DFT results

Crystal; Space group; Case; Functional; Result
Cs2PtF6; No. 164; -; r2SCAN meta-GGA; "E_above_hull 0.0 meV atom⁻¹; cohesive energy of the solid 3.77 eV per atom; calculated density 5.67 g/cc; formation energy per atom including spin-orbit coupling -2.420 eV per atom"
Ba3LaV3O12; No. 8; -; r2SCAN meta-GGA; "mean atoms-in-molecules (AIM) charge on Ba 1.63 e; mean atoms-in-molecules (AIM) charge on La 2.27 e; mean atoms-in-molecules (AIM) charge on V 2.22 e; mean atoms-in-molecules (AIM) charge on O -1.15 e"
HgZn3Se3Te; P3m1; -; PET-OMat-S (machine-learned potential); "elastic constant C44 17.69 GPa; VRH Poisson's ratio 0.319; isotropic aggregate VP 3.489 km s⁻¹; polycrystalline transverse sound velocity 1.798 km s⁻¹; elastic Debye temperature θD 200.6 K"
BaSi(PO4)2; C2/m; holes; HSE06 + SOC; "Seebeck coefficient (1e+18 cm⁻³ doping, 600 K) 752 μV/K; Seebeck coefficient (1e+19 cm⁻³ doping, 600 K) 554 μV/K; Seebeck coefficient (1e+20 cm⁻³ doping, 600 K) 356 μV/K; Seebeck coefficient (1e+21 cm⁻³ doping, 600 K) 159 μV/K"
Mg2HfZr4; No. 65; -; r2SCAN meta-GGA; "Hf 5d contribution to N(EF) in states per eV per Hf atom 1.00; Zr 4d contribution to N(EF) in states per eV per Zr atom 1.11"
NiRe2O8·4H2O; No. 2; -; r²SCAN+U+rVV10; bulk modulus B0 23 GPa
Ca2AlF7; No. 62; -; a hybrid's calculation of manganese's light (HSE06 ΔSCF on r²SCAN+U's structure, scaled to measurement); emission energy Eem of Mn²⁺ 2.321 eV
Ag6Mo2O7ClF3; No. 156; negative charge carriers (e⁻); r²SCAN + SOC; "Seebeck coefficient (1e+18 cm⁻³ doping, 600 K) -565 μV/K; Seebeck coefficient (1e+19 cm⁻³ doping, 600 K) -368 μV/K; Seebeck coefficient (1e+20 cm⁻³ doping, 600 K) -181 μV/K; Seebeck coefficient (1e+21 cm⁻³ doping, 600 K) -42 μV/K"